First-principles data

Calculations on the (110) face of InPdRhY (F-43m) (thickness t = 7.0 Å) with r2SCAN yield a surface energy of 1.14 J m-2.
Calculations on PtCoFeMn (I-4m2) with PBEsol (remark: not the ground state) yield a magnetic moment per atom of 0.98 μB per atom.
With AFQMC on cohesion (with the RPA's size correction), we obtain for MgAs2 (I4122) an auxiliary-field QMC cohesive energy E_coh of 2.92 eV atom⁻¹ and a correlation fraction of the cohesive energy (E_coh^corr/E_coh) of 57.6 %.
Calculations on Zn11Mn3 (Immm) (-3% biaxial strain parallel to (001)) with PBEsol (remark: doubtful) yield an energy relative to the unstrained structure of 16.79 meV/atom.
With r2SCAN+rVV10, we obtain for Fm-3m SrCl2(111) on I-42d AgGaSe2(110) a work of separation W_sep of 0.267 J m-2, a d_min (film–substrate) of 2.39 Å and an interfacial dipole of -0.618 eV.
With r2SCAN, we obtain for W5V8 (R-3m) a computed fundamental gap including spin–orbit effects of 0.00 eV.
Calculations on the complex formed by Y substituting for Zr and Si substituting for Zr (Y_{Zr}–Si_{Zr}) in baddeleyite (ZrO2) with PBE0 (remark: some electrons of Si_Zr–Y_Zr(-3) may be the host's own) yield a (1-/3-) transition level above the valence band of 5.47 eV.
Calculations on SnIn2NiO6 (R3) with r2SCAN+U and HSE06 yield a largest ωLO among the polar modes of 656 cm⁻¹.
Calculations on RePCl9 (P-1) with r2SCAN+rVV10 yield a vibrational free energy F_vib at T = 50 K of 39 meV/atom, a vibrational free energy F_vib at T = 100 K of 34 meV/atom, a vibrational free energy F_vib at T = 200 K of 14 meV/atom, a vibrational free energy F_vib at T = 298 K of -15 meV/atom, a vibrational free energy F_vib at T = 600 K of -147 meV/atom and a vibrational free energy F_vib at T = 1000 K of -380 meV/atom.
With r2SCAN, we obtain for Ga2Yb (P6_3/mmc) (remark: without LO-TO splitting) a maximum zone-center phonon frequency (no LO-TO splitting) of 213 cm⁻¹.
With HSE06 + SOC, we obtain for electrons in NaBS2 (R-3c) a Seebeck coefficient at 600 K and a carrier concentration of 1e+18 cm⁻³ of -762 μV/K, a Seebeck coefficient at 600 K and a carrier concentration of 1e+19 cm⁻³ of -563 μV/K, a Seebeck coefficient at 600 K and a carrier concentration of 1e+20 cm⁻³ of -364 μV/K and a Seebeck coefficient at 600 K and a carrier concentration of 1e+21 cm⁻³ of -162 μV/K.
Calculations on PuAc2K3S6 (C2/m) with r2SCAN+rVV10 yield an effective mass of conduction electrons along a direction inclined 16° to the reciprocal lattice vector a* of 15 m₀.
With r2SCAN, we obtain for Pt4YB (P6/mmm) a density of states at the Fermi level with spin-orbit coupling of 0.34 per eV per atom and an E_coh with spin-orbit coupling of 5.95 eV atom⁻¹.
Calculations on δ-HfN (under uniaxial strain of +1.6% in the [111] direction) with HSE06 yield a computed bandgap energy of 0.00 eV. In experiments on unstrained HfN (Fm-3m), the band gap is 0 eV (a metal, no gap).
Calculations on CB electrons in ScAgSrTe3 (P2_1/m) with r2SCAN + SOC (remark: The undoped crystal's own electrons and holes change the coefficient by 10 μV/K or more up to 10¹⁸ per cm³ at 600 K and up to 10¹⁹ at 900 K, and the second set's often at heavier doping and lower temperature too. Those values hang on the gap, and on giving electrons and holes the same relaxation time. r2SCAN usually makes a gap too narrow. HSE06 gives these bands a gap of 0.81 eV) yield a Seebeck coefficient at 300 K and a carrier concentration of 1e+18 cm⁻³ of -450 μV/K, a Seebeck coefficient at 300 K and a carrier concentration of 1e+19 cm⁻³ of -257 μV/K, a Seebeck coefficient at 300 K and a carrier concentration of 1e+20 cm⁻³ of -94 μV/K and a Seebeck coefficient at 300 K and a carrier concentration of 1e+21 cm⁻³ of -22 μV/K.
Calculations on inverse spinel Fe2MgO4 (Imma) with r2SCAN+D4 yield a rigidity modulus μ of the isotropic aggregate of 82.8 GPa, an orientation-averaged Young's modulus of 216 GPa and a ν_iso of 0.306. In the lab, Fe2MgO4 (alloy, Fd-3m) shows a shear modulus of 80.1 GPa (ultrasonics at 300 MPa).
Calculations on SnAlAgTe4 (I-4) (at 300 kelvin) with r2SCAN+rVV10 yield a cubic anharmonicity of the forces at classical thermal amplitudes as a percentage of the harmonic term of 20, a % of heat-carrying phonon scattering from 4ph processes of 18 and a wave-like tunneling share of κL in percent of 2.
With r2SCAN, we obtain for NiAl2S4 (C2/m) a mean atomic volume of 16.6 Å3/atom.
Calculations on Na4TeO5 (I4) with HSE06+BSE yield a binding energy E_bind of the lowest momentum-direct exciton of 2.011 eV and an excitation energy of the lowest-lying bright excitonic state of 2.856 eV.
Calculations on BaAcNpN4 (I4mm) with r2SCAN yield a mean atomic volume of 17.6 Å3/atom.
Calculations on the BaMg2Bi2(10-11) [P-3m1]/SnO2(100) [P4_2/mnm] interface with r2SCAN+rVV10 yield a work of separation W_sep of 1.04 J m-2, a d_min (film–substrate) of 1.97 Å and an interfacial dipole of -2.05 eV.
With r2SCAN+rVV10 and r2SCAN, we obtain for BaPo (Fm-3m) a scattering efficiency of the strongest Raman line of 0 ×10⁻⁹ per cm per sr, a total Raman scattering efficiency of 0 ×10⁻⁹ per cm per sr and an average electronic dielectric constant of 6.10.
Calculations on Pd6AgYO8 (Pm-3) with r2SCAN yield a reflectivity (450 nm) of 35 %, a reflectivity (550 nm) of 35 %, a reflectivity (633 nm) of 41 % and a reflectivity (650 nm) of 43 %.
With r2SCAN, we obtain for Hf3Sr8Ge5O24 (P4/m) a magnetic moment per atom of 0.00 μB per atom.
Calculations on PdNbTi2 (Fm-3m) with r2SCAN+rVV10 yield a shear modulus of elasticity of 57 GPa and an elastic modulus of 152 GPa.
Calculations on ZnO (under uniaxial strain of -0.5% in the [1-100] direction) with r2SCAN+D3(BJ) yield an energy relative to the unstrained structure of 0.105 meV/atom and a uniaxial stress (tension positive) of -0.572 GPa.
Calculations on a configurationally random alloy of Ge0.938Fe0.062Se2 (I-42d) with r2SCAN+rVV10 yield a mixing energy of 9.9 meV/atom, a ΔH_mix/[x(1 − x)] of 0.508 eV per shared site, a net spin moment ms of 0.08 μB per atom, a crystal density of 4.76 g/cm^3 and an excess volume relative to Vegard's law of 0.1 %.
With r2SCAN+rVV10 with HSE06 band edges, we obtain for a Mg-site vacancy (V_{Mg}) in MgCu2GeTe4 (I-42m) (Δμ at the growth limit of lowest defect ΔHf) (remark: further charges may be stable) a defect formation energy ΔHD,q (q = 0, EF = EV) of 1.34 eV, a defect formation energy ΔHD,q (q = -1, EF = EV) of 1.38 eV and a defect formation energy ΔHD,q (q = -2, EF = EV) of 1.56 eV.
With r2SCAN+U, we obtain for AgCu2IrCl8 (P-1) an Ag 4d projected DOS at the Fermi level (states/eV per Ag atom) of 0.66, a Cu 3d projected DOS at the Fermi level (states/eV per Cu atom) of 0.55, an Ir 5d projected DOS at the Fermi level (states/eV per Ir atom) of 1.43 and a Cl 3p projected DOS at the Fermi level (states/eV per Cl atom) of 0.36.
With r2SCAN+rVV10, we obtain for GaIn2As3 (I-4m2) (at 300 kelvin) a cubic anharmonicity of the forces at classical thermal amplitudes as a percentage of the harmonic term of 17, a % of heat-carrying phonon scattering from 4ph processes of 17 and a wave-like tunneling share of κL in percent of 1.
Calculations on Ba3MgTiWO9 (P63mc) with r2SCAN yield a ⟨V_Bader⟩(Ba) of 22.0 Å3, a ⟨V_Bader⟩(Mg) of 4.7 Å3, a ⟨V_Bader⟩(Ti) of 6.9 Å3, a ⟨V_Bader⟩(W) of 8.4 Å3 and a ⟨V_Bader⟩(O) of 13.4 Å3.
Calculations on holes in ferroelectric LiNbO3 (R3c) with HSE06 + SOC yield a Seebeck coefficient at 900 K and a carrier concentration of 1e+18 cm⁻³ of 907 μV/K, a Seebeck coefficient at 900 K and a carrier concentration of 1e+19 cm⁻³ of 708 μV/K, a Seebeck coefficient at 900 K and a carrier concentration of 1e+20 cm⁻³ of 510 μV/K and a Seebeck coefficient at 900 K and a carrier concentration of 1e+21 cm⁻³ of 314 μV/K.